{"compound": "B1 calcium monotelluride", "system": "compare: elements", "method": "DFT-PBEsol", "band gap in PBEsol [eV]": 1.36, "measured": "optical gap = 4.1 eV"}